DFT-PBEsol run on ZrSiC₂ [P3m1] finished: entropy at 298.15 K = 63.12 J/(mol K)
a learned potential, quasi-harmonic to first order, at constant pressure, on a structure that the potential relaxed and DFT didn't run on CaTaN₂ [R-3m] finished: constant-pressure heat capacity at 300 K from a machine-learning potential = 79.2 J/(mol K)
PBEsol, quasi-harmonic to first order, at constant pressure run on Tl3Pb [Pm-3m] finished: isobaric heat capacity C_p at 300 K (PBEsol) = 106.4 J/(mol K)
DFT-PBEsol run on zinc-blende SiGe finished: Grüneisen parameter at 300 K = 0.615, heat capacity C_p at 300 K = 43.18 J/(mol K), entropy at 298.15 K = 51.10 J/(mol K)
DFT-PBEsol run on Ga4P3As [P-4m2] finished: wavenumber of the lowest-lying optical phonon at the Brillouin zone centre (negative if imaginary) = 73.60 cm⁻¹, average high-frequency dielectric constant = 11.33, α_V/3 (300 K) = 5.272 ppm/K, Grüneisen parameter at 300 K = 0.722, heat capacity C_p at 300 K = 178.24 J/(mol K), entropy at 298.15 K = 223.28 J/(mol K)
PET-OMAD-S (machine-learned potential) run on γ-MoC [P-6m2] finished: wavenumber of the lowest-lying optical phonon at the Brillouin zone centre (negative if imaginary) = 579.9 cm⁻¹, α_V/3 (300 K) = 4.550 ppm/K, basal-plane linear expansion coefficient α_⊥ at 300 K = 4.340 ppm/K, linear expansion coefficient α_∥c at 300 K = 4.970 ppm/K, Grüneisen parameter at 300 K = 1.508, heat capacity C_p at 300 K = 35.70 J/(mol K) [measured: MoC (hexagonal): linear thermal expansion coefficient 5.76 10⁻⁶/K; MoC (phase not stated): linear thermal expansion coefficient 5.95 10⁻⁶/K (273 to 1073 K), heat capacity 30.7 J/(mol K) (298 K)]
PET-OMAD, quasi-harmonic to first order, at constant pressure (on a structure that the potential relaxed and DFT didn't) run on TaOsSb [F-43m] finished: constant-pressure heat capacity at 300 K from a machine-learning potential = 72.0 J/(mol K)
PBEsol, quasi-harmonic to first order, at constant pressure run on TaP [I4₁md] finished: isobaric heat capacity C_p at 300 K (PBEsol) = 43.6 J/(mol K)
PET-OMAD-S (machine-learned potential) run on KLaS2 [R-3m] finished: wavenumber of the lowest-lying optical phonon at the Brillouin zone centre (negative if imaginary) = 91.13 cm⁻¹, α_V/3 (300 K) = 3.763 ppm/K, Grüneisen parameter at 300 K = 0.295, heat capacity C_p at 300 K = 95.72 J/(mol K), entropy at 298.15 K = 149.60 J/(mol K)
PET-OMat, harmonic, on a structure that the potential relaxed and DFT didn't run on Na2NiIrH6 [Fm-3m], element: H finished: ω_upper/ω_lower of the lowest phonon gap (MLIP, 1 if none) = 1.15, vibrational zero-point energy calculated with a machine learning force field = 119.4 meV per atom, vibrational entropy at 298 K by a learned potential = 144 J/(mol K), wavenumber of the octahedral tilting phonon calculated with a machine-learned force field (negative when imaginary) = 494 cm⁻¹, centroid of the H partial VDOS from a machine-learned force field (MLFF) = 951 cm⁻¹, mean force constant ⟨F⟩ of hydrogen calculated with a machine-learning interatomic potential = 64 N/m
a learned potential, harmonic, on a structure that the potential relaxed and DFT didn't run on La₂Cu [C2/m] finished: ω_upper/ω_lower of the lowest phonon gap (MLIP, 1 if none) = 1, vibrational zero-point energy calculated with a machine learning force field = 16.7 meV per atom, vibrational entropy at 298 K by a learned potential = 146.4 J/(mol K)
r2SCAN+rVV10, harmonic run on B₂O₃ [Cc] finished: upper-to-lower edge frequency ratio of the lowest phonon band gap (r2SCAN, 1 if no gap) = 1.07, zero-point vibrational energy (ZPVE) from the r2SCAN meta-GGA = 132.1 meV per atom, DFT (r2SCAN) vibrational entropy at T = 298 K = 62.5 J/(mol K) [measured: B2O3 (hexagonal, P3121): standard entropy 53.97 J/(mol K) (298 K)]
PBEsol, harmonic run on PON [I-4m2] finished: upper bound over lower bound of the lowest phononic bandgap from DFT-PBEsol (taken as 1 without a gap) = 1.03, PBEsol zero-point energy = 110.9 meV per atom, vibrational contribution to the entropy at T = 298 K from DFT-PBEsol = 36.6 J/(mol K)
PET-OMAD-S (machine-learned potential) run on Hf₂TaC₂N [P-3m1] finished: entropy at 298.15 K = 123.24 J/(mol K)
PBEsol, quasi-harmonic to first order, at constant pressure, with the electrons' part, if any run on ErCuP₂ [Pnma] finished: isobaric heat capacity C_p at 300 K (PBEsol) = 93.2 J/(mol K)
PBEsol+DMFT at 600 K run on NaNi₂O₄ [P2/m] finished: share of the density of states projected onto magnetic ions at the poorer gap edge in dynamical mean-field theory (0 if there is no gap or a wide band sets it) = 0.0 %, electronic heat capacity coefficient by DMFT = 35.7 mJ/(mol K²)
PET-OMAD-S (machine-learned potential) run on rock-salt RbBr [Fm-3m] finished: α_V/3 (300 K) = 43.17 ppm/K, Grüneisen parameter at 300 K = 1.657, heat capacity C_p at 300 K = 52.60 J/(mol K), entropy at 298.15 K = 108.76 J/(mol K) [measured: linear thermal expansion coefficient 36.98 10⁻⁶/K (rock-salt, single crystal, 270 K, interferometry), Grüneisen parameter 1.37 (298.15 K, thermodynamic), heat capacity 52.8 J/(mol K) (298.15 K, evaluated compilation), standard entropy 110 J/(mol K) (298 K)]
PBEsol, harmonic run on GdPt₄Hg [F-43m] finished: upper bound over lower bound of the lowest phononic bandgap from DFT-PBEsol (taken as 1 without a gap) = 1.18, PBEsol zero-point energy = 19.7 meV per atom, vibrational contribution to the entropy at T = 298 K from DFT-PBEsol = 272.4 J/(mol K), PBEsol harmonic phonon heat capacity C_V at 298 K = 145.8 J/(mol K)
a learned potential, quasi-harmonic to first order, at constant pressure, on a structure that the potential relaxed and DFT didn't run on Ca₃Zn₆Ga₅ [Immm] finished: constant-pressure heat capacity at 300 K from a machine-learning potential = 347 J/(mol K)
a learned potential, harmonic, at constant volume, on a structure that the potential relaxed and DFT didn't run on Ca₂MgWO₆ [R3] finished: harmonic heat capacity at 298 K by a learned potential = 191 J/(mol K)
a learned potential, harmonic, at constant volume, on a structure that the potential relaxed and DFT didn't run on Zr(SO₄)₂ [P-3m1] finished: harmonic heat capacity at 298 K by a learned potential = 173 J/(mol K) [measured: Zr(SO4)2 (Pnma): heat capacity 172 J/(mol K) (298 K)]
DFT-PBEsol run on LaPb₃ [Pm-3m], at 8 GPa finished: wavenumber of the lowest-lying optical phonon at the Brillouin zone centre (negative if imaginary) = 74.50 cm⁻¹, α_V/3 (300 K) = 10.60 ppm/K, Grüneisen parameter at 300 K = 1.809, heat capacity C_p at 300 K = 101.52 J/(mol K), entropy at 298.15 K = 195.04 J/(mol K) [measured: LaPb3 (Pm-3m) at ambient pressure: linear thermal expansion coefficient 17.7 10⁻⁶/K (298 K, thermal expansion measured between 77 and 900 K)]
PET-OMAD-S (machine-learned potential) run on ScInGaN3 [P3m1] finished: wavenumber of the lowest-lying optical phonon at the Brillouin zone centre (negative if imaginary) = 111.5 cm⁻¹, α_V/3 (300 K) = 10.80 ppm/K, basal-plane linear expansion coefficient α_⊥ at 300 K = 11.93 ppm/K, linear expansion coefficient α_∥c at 300 K = 8.552 ppm/K, Grüneisen parameter at 300 K = 2.066, heat capacity C_p at 300 K = 123.96 J/(mol K)
DFT-PBEsol run on Ga₂PBi [I-42d] finished: wavenumber of the lowest-lying optical phonon at the Brillouin zone centre (negative if imaginary) = 45.90 cm⁻¹, α_V/3 (300 K) = 5.760 ppm/K, Grüneisen parameter at 300 K = 0.665, heat capacity C_p at 300 K = 92.88 J/(mol K), entropy at 298.15 K = 144.08 J/(mol K)
DFT-PBEsol run on ε-TiH2 [I4/mmm] finished: wavenumber of the lowest-lying optical phonon at the Brillouin zone centre (negative if imaginary) = 1145 cm⁻¹, α_V/3 (300 K) = 5.467 ppm/K, Grüneisen parameter at 300 K = 1.116, heat capacity C_p at 300 K = 27.777 J/(mol K), entropy at 298.15 K = 27.042 J/(mol K) [measured: heat capacity 30.12 J/(mol K) (295 K, quoted literature value), standard entropy 29.7 J/(mol K) (298.15 K); TiH2 (Fm-3m): linear thermal expansion coefficient 12.53 10⁻⁶/K (powder, 303 to 673 K, in-situ EXAFS)]
PET-OMAD-S (machine-learned potential) run on Ti [P6/mmm] finished: wavenumber of the lowest-lying optical phonon at the Brillouin zone centre (negative if imaginary) = 112.7 cm⁻¹, α_V/3 (300 K) = 14.11 ppm/K, basal-plane linear expansion coefficient α_⊥ at 300 K = 7.165 ppm/K, linear expansion coefficient α_∥c at 300 K = 28.00 ppm/K, Grüneisen parameter at 300 K = 1.833, heat capacity C_p at 300 K = 23.83 J/(mol K) [measured: linear thermal expansion coefficient 8.36 10⁻⁶/K (polycrystal, 300 K, X-ray diffraction), linear thermal expansion coefficient 8.44 10⁻⁶/K (polycrystal, in the basal plane, 300 K, X-ray diffraction), linear thermal expansion coefficient 8.25 10⁻⁶/K (polycrystal, along c, 300 K, X-ray diffraction); Ti (hcp, P63/mmc): Grüneisen parameter 1.2 (293 K), heat capacity 25 J/(mol K) (300 K)]
DFT-PBE run on antifluorite Li₂O finished: α_V/3 (300 K) = 20.30 ppm/K, Grüneisen parameter at 300 K = 1.391, heat capacity C_p at 300 K = 54.45 J/(mol K), entropy at 298.15 K = 37.53 J/(mol K) [measured: linear thermal expansion coefficient 33.6 10⁻⁶/K (298 to 1273 K), heat capacity 54.09 J/(mol K) (298.15 K, evaluated compilation), standard entropy 9.1 cal/(mol K) (298 K)]
DFT-PBEsol run on hcp Y [P63/mmc] finished: wavenumber of the lowest-lying optical phonon at the Brillouin zone centre (negative if imaginary) = 87.96 cm⁻¹, Grüneisen parameter at 300 K = 0.666, heat capacity C_p at 300 K = 25.73 J/(mol K), entropy at 298.15 K = 44.37 J/(mol K) [measured: Grüneisen parameter 1 (295 K, from tabulated expansion), heat capacity 26.53 J/(mol K) (hexagonal), standard entropy 44.4 J/(mol K) (298.15 K, evaluated compilation)]
PET-OMAD-S (machine-learned potential) run on wurtzite BP [P6₃mc], at 4 GPa finished: wavenumber of the lowest-lying optical phonon at the Brillouin zone centre (negative if imaginary) = 186.7 cm⁻¹, α_V/3 (300 K) = 1.788 ppm/K, basal-plane linear expansion coefficient α_⊥ at 300 K = 0.742 ppm/K, linear expansion coefficient α_∥c at 300 K = 3.880 ppm/K, Grüneisen parameter at 300 K = 0.444, heat capacity C_p at 300 K = 29.64 J/(mol K) [measured: BP (zinc blende, F-43m) at ambient pressure: linear thermal expansion coefficient 3.2 10⁻⁶/K (300 K, single-crystal XRD plus neutron powder diffraction); BP (zincblende, F-43m) at ambient pressure: linear thermal expansion coefficient 2.94 10⁻⁶/K, heat capacity 30.25 J/(mol K) (298.15 K)]
a learned potential, quasi-harmonic to first order, at constant pressure, on a structure that the potential relaxed and DFT didn't run on NaIn5Se5S3 [R3m] finished: constant-pressure heat capacity at 300 K from a machine-learning potential = 332 J/(mol K)
PBEsol, quasi-harmonic to first order, at constant pressure run on elpasolite K₂LiAlF₆ finished: isobaric heat capacity C_p at 300 K (PBEsol) = 226 J/(mol K)
PET-OMAD-S (machine-learned potential) run on PdRh [P4/mmm] finished: α_V/3 (300 K) = 10.61 ppm/K, Grüneisen parameter at 300 K = 2.792, heat capacity C_p at 300 K = 48.58 J/(mol K), entropy at 298.15 K = 65.66 J/(mol K)